Calculated properties

crystal & symmetry & case & measured & theory & remark & result \\
\hline
layered antiperovskite Na$_4$OI$_2$ & - & - & volume 24.67 Å³/atom (diffraction) & MS-PBEl & - & cell volume per atom 26.2 A^3/atom \\
VPd2 & Immm & - & - & vdW-DF-cx & - & mean density of states in a window of roughly ±0.4 eV centred on E$_F$ 0.827 states/eV per atom \\
CuGeS3 & P21/m & at 300 K & - & r2SCAN+rVV10 & - & median phonon group velocity (heat-carrying modes, κ$_{max}$ direction) 2.2 km/s; median lifetime of the phonons responsible for heat conduction along the easiest heat-flow direction 7.6 ps \\
A15 Nb$_3$Ge & #223 & - & band gap 0 eV (A15, a metal, no gap) & MS-B86bl & - & calculated band gap 0.00 eV \\
tetragonal RuIrCu & #129 & - & - & PBEsol & - & softest optical mode frequency at q = 0 (negative if unstable) 81.43 cm^-1; phonon-limited basal-plane resistivity at 300 K 12.19 uOhm cm; c-axis electron-phonon resistivity at 300 K 22.15 uOhm cm; electron-phonon coupling strength λ 0.502; electron mean free path at 300 K 5.907 nm \\
tetragonal CaPd$_{12}$Bi$_3$ & #123 & - & - & r2SCAN & - & resistivity–mean free path product along the worst axis 67.2 ×10⁻¹⁶ Ω m² \\
orthorhombic CsRb$_2$AuO$_2$ & #62 & - & - & r2SCAN+rVV10 & - & electron occupation of the 5p subshell per cesium atom 5.9; DOS-weighted average of E − E$_{VBM}$ over occupied Cs 5p states -9.13 eV; electron occupation of the 4p subshell per rubidium atom 5.9; DOS-weighted average of E − E$_{VBM}$ over occupied Rb 4p states -10.94 eV; electron occupation of the 5d subshell per gold atom 9.4; DOS-weighted average of E − E$_{VBM}$ over occupied Au 5d states -3.42 eV \\
monoclinic Sc$_2$W$_4$Zn$_3$C$_3$ & #15 & - & - & r2SCAN & - & calculated band gap 0.00 eV \\
triclinic C$_6$H$_3$CsN$_2$O$_6$ & #2 & - & - & HSE06 & - & calculated min. direct gap 2.42 eV; calculated band gap with SOC 2.31 eV \\
CaYP7O20 & C2/c & - & - & r2SCAN shifted to the HSE06 gap & - & photon energy hν at the 1 per micron onset of direct absorption 8.24 eV; calculated absorption threshold measured from the band-gap energy 0.83 eV; photon energy hν at the 10 per micron onset of direct absorption 8.71 eV; direct-transition absorption coefficient α(589 nm) 0.00 per μm; limiting efficiency of a 0.5-micrometre-thick solar cell based on the direct absorption spectrum 0.0 % \\
hexagonal CaTa$_4$O$_{11}$ (11$\bar{2}$0)/orthorhombic Sr$_3$P$_4$ (110) junction & - & - & - & r2SCAN+rVV10 with HSE06 band edges & - & hole barrier from CaTa$_4$O$_{11}$ into Sr$_3$P$_4$ -3.81 eV; electron barrier from Sr$_3$P$_4$ into CaTa$_4$O$_{11}$ -0.356 eV \\
tetragonal WAl & #129 & - & - & Eliashberg theory (on r2SCAN's linear response, with PBEsol's spin-orbit correction) & - & Sommerfeld constant from r2SCAN with any spin-orbit coupling correction included 2.94 mJ/(mol K²); T$_c$ (anisotropic Eliashberg, r2SCAN, any SOC correction included) 0.0 K; electron-phonon interaction constant λ 0.32; r2SCAN-based isotropic Migdal–Eliashberg critical temperature corrected for spin-orbit interaction where applicable 0.0 K; λ$_{ep}$⟨(ħω)²⟩ in r²SCAN, including any correction for spin–orbit coupling 196 meV²; ω$_{ln}$ 20.9 meV \\
BaZn(BO3)F & P-6 & Ba 3d5/2 core level & - & HSE06 & - & VBM-referenced binding energy (BE) 773.71 eV \\
DyWB4 & Pbam & - & - & r2SCAN & - & average second-order on-site IFC of Dy atoms 207 N/m; average second-order on-site IFC of W atoms 428 N/m; average second-order on-site IFC of B atoms 255 N/m \\
rhombohedral HgScCl$_3$ & #148 & - & - & r2SCAN+rVV10 & - & m* of holes parallel to the (001) plane 0.47 m0 \\
monoclinic InSb$_2$S$_4$Cl & #12 & - & volume 24.32 Å³/atom (293 K, diffraction) & r2SCANh & - & cell volume per atom 25.2 A^3/atom \\
tetragonal ZrNb$_2$Mo & #123 & (1 1 0) face, film thickness 6.8 Å & - & PBEsol & - & mean density of states in a window of roughly ±0.2 eV centred on E$_F$ 1.314 states/eV per atom \\
monoclinic MgHg$_2$Te$_3$ & #9 & - & - & G0W0 from r2SCAN & - & calculated E$_g$ (G0W0) 1.21 eV \\
Tl3VO4 & Imm2 & holes & - & HSE06 with spin–orbit coupling & - & Seebeck coefficient at 600 K and a carrier concentration of 1e+18 cm⁻³ 663 μV/K; Seebeck coefficient at 600 K and a carrier concentration of 1e+19 cm⁻³ 465 μV/K; Seebeck coefficient at 600 K and a carrier concentration of 1e+20 cm⁻³ 274 μV/K; Seebeck coefficient at 600 K and a carrier concentration of 1e+21 cm⁻³ 119 μV/K \\
hexagonal Tm$_6$ZnSb$_2$ & #189 & - & - & PBEsol & - & D$_{calc}$ 9.66 g/cm3; signed distance to the hull of all other phases (positive above) 45 meV/atom; DOS at E$_F$ 1.21 per eV per atom \\
monteponite (CdO) & - & - & - & r2SCAN & - & electron occupation of the 4d subshell per cadmium atom 9.9; DOS-weighted average of E − E$_{VBM}$ over occupied Cd 4d states -6.77 eV; electron occupation of the 2p subshell per oxygen atom 5.3; DOS-weighted average of E − E$_{VBM}$ over occupied O 2p states -2.15 eV \\
PbMgI4 & C2/m & - & - & r2SCAN+rVV10 & - & electric field gradient V$_{zz}$ at Pb 3.88 ×10²¹ V/m²; electric field gradient asymmetry η at the lead nucleus 0.94; electric field gradient V$_{zz}$ at Mg -0.26 ×10²¹ V/m²; electric field gradient asymmetry η at the magnesium nucleus 0.65; absolute value of the nuclear quadrupole coupling constant of magnesium 1.27 MHz; highest nuclear quadrupole resonance frequency of magnesium 0.357 MHz \\
orthorhombic ZnBiBr & #63 & - & - & r2SCAN+D3(BJ) & - & D$_{calc}$ 6.312 g/cm3; avg. NN distance r$_{NN}$ 2.568 Å; a 4.841 Å; cell length b 18.41 Å; lattice parameter c 4.182 Å; Br-site bond length averaged over the 2 nearest neighbours 2.502 Å \\
Cd3ZnTe4 & P-43m & neutral Cd vacancy, Cd-rich & - & r2SCAN+rVV10 & - & unrelaxed formation energy E$_f$ 3.13 eV; net magnetic moment change Δμ 0.0 μB \\
tetragonal V$_2$FeRu$_3$ & #123 & - & - & r2SCAN & - & resistivity–mean free path product along the worst axis 18.2 ×10⁻¹⁶ Ω m²; charge-current spin polarization P$_j$ -21 % \\
trigonal BaBePH & #156 & - & - & r2SCAN shifted to the HSE06 gap & - & calculated absorption threshold measured from the band-gap energy 0.69 eV; photon energy hν at the 10 per micron onset of direct absorption 2.78 eV; direct-transition absorption coefficient α(589 nm) 0.00 per μm; limiting efficiency of a 0.5-micrometre-thick solar cell based on the direct absorption spectrum 5.4 % \\
monoclinic Ti$_2$V$_3$C$_4$ & #12 & - & - & r2SCAN & - & 11 component of the elastic stiffness tensor in Voigt notation 426 GPa; 12 component of the elastic stiffness tensor in Voigt notation 139 GPa; 13 component of the elastic stiffness tensor in Voigt notation 140 GPa; 22 component of the elastic stiffness tensor in Voigt notation 475 GPa; 23 component of the elastic stiffness tensor in Voigt notation 100 GPa; 33 component of the elastic stiffness tensor in Voigt notation 465 GPa \\
orthorhombic InGa$_2$AlAs$_4$ & #25 & (100) plane strained biaxially by +1.6% & - & HSE06 & without LO-TO splitting & highest optical phonon frequency at Γ 368 cm^-1 \\
trigonal SnS$_2$ (0001) covered by hexagonal Tm (0001) & - & - & - & r2SCAN+rVV10 & - & smallest cross-interface atomic separation 2.53 Å; interface dipole potential step ΔV -2.98 eV \\
cubic TiCu$_2$Au & #216 & - & - & r2SCAN & - & free-carrier plasma energy without interband screening 4.26 eV; energy of the lowest-lying plasmon 5.51 eV; −ε$_1$/ε$_2$ at 633 nm 0.11; total solar absorptance of an opaque surface 44 %; daylight transmittance of a 10 nm film 31 %; interband ε$_2$ averaged over 800–2500 nm 33 \\
rhombohedral Ca$_4$PdO$_6$ & #167 & - & - & HSE06 & - & calculated widest DOS gap near the Fermi level E$_F$ 3.719 eV; calculated energy separation between the highest filled and lowest empty states 3.719 eV \\
monoclinic VSbTe$_4$ & #12 & - & - & r2SCAN+rVV10 & - & vanadium 3d density of states at the Fermi energy per eV per vanadium atom 0.40; antimony 5s density of states at the Fermi energy per eV per antimony atom 0.13; antimony 5p density of states at the Fermi energy per eV per antimony atom 0.065; tellurium 5s density of states at the Fermi energy per eV per tellurium atom 0.006; tellurium 5p density of states at the Fermi energy per eV per tellurium atom 0.39 \\